CdIn32Sn8S31 [P1, no. 1] by HSEsol -> theoretical band gap 1.26 eV
BaCuFeF6 [P21/c, no. 14] by r²SCAN+U -> theoretical band gap 0.23 eV
SnMo5O8 [P21/c] by HSE06 hybrid DFT -> theoretical band gap 0.52 eV
CaSn2As2 [R-3m] by HSE06 hybrid DFT -> theoretical band gap 0.00 eV
C40 CrSi2 [P6222, no. 180], under 5 GPa by HSE06 hybrid DFT -> theoretical band gap 1.24 eV; vs observed: CrSi2 (P6222) at ambient pressure: band gap = 0.35 eV
YSc2C2 [P-3m1, no. 164] by optPBE-vdW -> theoretical band gap 0.00 eV
AgPSe3 [P21/c] by HSE06 hybrid DFT -> theoretical band gap 0.00 eV
Bi2Ti2O7 [Ima2, no. 46] by DD-r²SCANH with spin-orbit coupling -> theoretical band gap 3.77 eV; vs observed: Bi2Ti2O7 (Fd-3m): band gap = 3.0 eV
PuMgBe2H8 [P-3, no. 147] by HSE06 hybrid DFT -> theoretical band gap 0.36 eV
Sb2Se2S [R3m, no. 160] by HSE06 hybrid DFT -> theoretical band gap 0.69 eV; vs observed: Sb2Se2S (alloy, Pnma): band gap = 1.25 eV (nanostructure, optical absorption)
CoMn2S4 [Imma, no. 74] by HSE06 hybrid DFT -> theoretical band gap 0.17 eV
NaLiCuH3 [P21/m] by HSE06 hybrid DFT -> theoretical band gap 3.20 eV